{"formula": "Tl2CaThSe4", "sg": "P2/m", "xc": "r2SCAN+rVV10", "average Bader charge of Tl [e]": 0.56, "average Bader charge of Ca [e]": 1.49, "average Bader charge of Th [e]": 2.22, "average Bader charge of Se [e]": -1.21}
{"formula": "Tl2AgNp2Se6", "sg": "#2", "xc": "r2SCAN+rVV10", "modulus of the Np atomic spin moment with SO coupling [μ_B]": 2.84, "net μ_spin (SOC) [μB per formula unit]": 0.00}
{"formula": "Y2GaP", "sg": "#63", "xc": "r2SCAN meta-GGA", "total magnetic moment per atom [μB/atom]": 0.0}
{"formula": "CuSn2SeS3", "sg": "#166", "xc": "HSE06 hybrid DFT", "calculated E_gap [eV]": 0.0}
{"formula": "SrMg2P2", "sg": "#164", "xc": "r2SCAN meta-GGA", "calculated E_gap [eV]": 1.8}
{"formula": "Ca2Pd2Ga", "sg": "C2/c", "xc": "r2SCAN+D3(BJ)", "formation energy [eV/atom]": -0.8}
{"formula": "MnF3", "sg": "C2/c", "observed": "volume = 12.55 Å³/atom (diffraction)", "xc": "r2SCAN+U", "cell volume per atom [Å^3/atom]": 13}
{"formula": "Ni5Sn", "sg": "#65", "xc": "r2SCAN meta-GGA", "modulus of elasticity in shear [GPa]": 77.8, "modulus of elasticity [GPa]": 205, "Poisson's ratio σ": 0.32, "density ρ [g/cm3]": 9.58, "bulk modulus [GPa]": 188, "A_U": 0.79}
{"formula": "Pd8InP2", "sg": "#12", "xc": "r2SCAN meta-GGA", "formation energy [eV/atom]": -0.5}
{"formula": "Zn2Ga4Se5S3", "sg": "#4", "xc": "r2SCAN meta-GGA", "modulus of elasticity in shear [GPa]": 29, "modulus of elasticity [GPa]": 73}
{"formula": "Sr4Co3RuO12", "sg": "#58", "xc": "r2SCAN+U", "remark": "the magnetic order is undecided", "maximum magnetic moment on an individual atom [μ_B]": 2.72, "saturation magnetization [T]": 0.64, "modulus of the electron spin polarization P(E_F) [%]": 100, "energy advantage of parallel spin alignment over the best alternative arrangement [meV per magnetic atom]": 0.0}
{"formula": "BaAl2Cl8", "sg": "P2/c", "xc": "HSE06 hybrid DFT", "ε_inf": 2.49, "real part of the refractive index": 1.58, "refractive index anisotropy (Δn)": 0.036, "reflectivity below the band gap": 0.050, "electronic polarizability [Å³ per formula unit]": 25.7}
{"formula": "wurtzite-stannite Ag2ZnGeS4", "xc": "r2SCAN meta-GGA", "elastic constant C11 [GPa]": 92.5, "elastic constant C12 [GPa]": 46.5, "elastic constant C13 [GPa]": 36.2, "elastic constant C22 [GPa]": 96.1, "elastic constant C23 [GPa]": 54.8, "elastic constant C33 [GPa]": 117}
{"formula": "Ti2Co3RuIn2", "sg": "#224", "xc": "r2SCAN meta-GGA", "formation energy [eV/atom]": -0.3}
{"formula": "WO3 (−101) (monoclinic tungsten trioxide structure) covered by Ni (001)", "xc": "r2SCAN+rVV10 with HSE06 band edges", "φ_Bn [eV]": 0.0564}
{"formula": "V (110)/1L-WS2 junction", "xc": "r2SCAN+rVV10", "W_ad (unrelaxed) [J m-2]": 1.90, "equilibrium interlayer distance d_eq [Å]": 2.10, "work function Φ of the contact [eV]": 4.94, "change in vacuum level upon adsorption of the 2D material [eV]": -0.337}